First-principles data

At the r2SCAN+rVV10 shifted to the HSE06 gap level, C₇H₈BrNO₂S (P2₁/c, no. 14) shows a photon energy at which the direct absorption coefficient reaches 1 μm⁻¹ of 4.82 eV, a theoretical absorption onset relative to the band gap of 0.02 eV, a photon energy at which the direct absorption coefficient reaches 10 μm⁻¹ of 4.82 eV, a direct absorption coefficient at 589 nm of 0.00 per μm and an ideal solar cell efficiency for a 0.5 μm thick absorber with direct absorption only of 0.0 %.

According to r2SCAN+rVV10, TlScTe2 (R-3m) has a zz component of the Tl electric-field-gradient tensor in its principal axis system of -4.71 ×10²¹ V/m², an EFG asymmetry (Tl) of 0.00, a zz component of the Sc electric-field-gradient tensor in its principal axis system of -0.42 ×10²¹ V/m², an EFG asymmetry (Sc) of 0.00, a magnitude of e²qQ/h at the Sc site of 2.24 MHz and a max. NQR freq. (Sc) of 0.479 MHz.

According to r2SCAN+rVV10 and r2SCAN, BiCu₂AlSe₄ (I4̄2m, no. 121) has a 11 component of the elastic stiffness tensor in Voigt notation of 83.1 GPa, a 12 component of the elastic stiffness tensor in Voigt notation of 64.3 GPa, a 13 component of the elastic stiffness tensor in Voigt notation of 55.1 GPa, a 33 component of the elastic stiffness tensor in Voigt notation of 73.1 GPa, a 44 component of the elastic stiffness tensor in Voigt notation of 3.0 GPa and a 66 component of the elastic stiffness tensor in Voigt notation of 5.6 GPa.

According to r2SCAN+rVV10, Mg₅Se₃ (R3̄m, no. 166) has a mean atomic volume of 22 Å³/atom.

At the r2SCAN+rVV10 level, Tl4GeSiSe6 (P1) shows a Tl 6s PDOS per atom integrated over occupied states of 1.9, an occupied Tl 6s band center relative to the valence band maximum of -4.43 eV, a Tl 6p PDOS per atom integrated over occupied states of 1.0, a Ge 4s PDOS per atom integrated over occupied states of 1.3, an occupied Ge 4s band center relative to the valence band maximum of -9.58 eV and a Ge 4p PDOS per atom integrated over occupied states of 2.3.

At the r2SCAN level, Pt₂AuZn₈ (Immm, no. 71) shows a theoretical band gap with SOC of 0.00 eV.

According to r2SCAN, LaMg₁₁Al (C2/m, no. 12) has a DOS at EF of 0.37 per eV per atom.

At the r2SCAN with spin–orbit coupling level, Ba₂PtO₃ (Immm, no. 71) (remark: The undoped crystal's own electrons and holes change the coefficient by 10 μV/K or more up to 10¹⁸ per cm³ at 300 K, up to 10²⁰ at 600 K and up to 10²⁰ at 900 K, and the second set's often at heavier doping and lower temperature too. Those values, of which some even have their sign reversed, hang on the gap, and on giving electrons and holes the same relaxation time. r2SCAN usually makes a gap too narrow. HSE06 gives these bands a gap of 1.71 eV) shows a Seebeck tensor component Saa at 300 K without doping of 479 μV/K, a Seebeck tensor component Saa at 600 K without doping of 203 μV/K, a Seebeck tensor component Saa at 900 K without doping of 115 μV/K, an intrinsic b-axis thermopower at 300 K of -510 μV/K, an intrinsic b-axis thermopower at 600 K of -314 μV/K and an intrinsic b-axis thermopower at 900 K of -240 μV/K.

At the r2SCAN with spin–orbit coupling level, AgCuInGaTe4 (I-4) (remark: The undoped crystal's own electrons and holes change the coefficient by 10 μV/K or more up to 10¹⁸ per cm³ at 600 K and up to 10¹⁹ at 900 K, and the second set's often at heavier doping and lower temperature too. Those values, of which some even have their sign reversed, hang on the gap, and on giving electrons and holes the same relaxation time. r2SCAN usually makes a gap too narrow. HSE06 gives these bands a gap of 0.90 eV) shows a Seebeck tensor component Saa at 300 K without doping of -548 μV/K, a Seebeck tensor component Saa at 600 K without doping of -264 μV/K, a Seebeck tensor component Saa at 900 K without doping of -181 μV/K, a Sc (undoped, 300 K) of -501 μV/K, a Sc (undoped, 600 K) of -251 μV/K and a Sc (undoped, 900 K) of -149 μV/K.

According to r2SCAN+rVV10, Li2HgCl4 (Cmmm) has an electron effective mass for density of states calculations of 0.43 m₀, a hole density-of-states effective mass of 4.29 m₀, a smallest vertical gap to the next band up among states near the conduction band edge of 3.51 eV, a m*e along the lightest axis of 0.40 m₀, a maximum directional electron effective mass of 0.49 m₀ and an absolute CBM offset between spin channels of 0.00 eV.

At the dielectric-dependent hybrid r2SCAN level, AgInSe2 (I-42d) shows a theoretical band gap with SOC of 1.07 eV. In the lab, it shows a band gap of 1.2 eV (powder, optical band gap).

According to r2SCAN, Ti₂Ni₂Ir₂ZnAl (P4̄m2, no. 115) has a titanium 3d density of states at the Fermi energy per eV per titanium atom of 0.76, a nickel 3d density of states at the Fermi energy per eV per nickel atom of 0.51, an iridium 5d density of states at the Fermi energy per eV per iridium atom of 0.27, a zinc 3d density of states at the Fermi energy per eV per zinc atom of 0.011 and an aluminum 3p density of states at the Fermi energy per eV per aluminum atom of 0.26.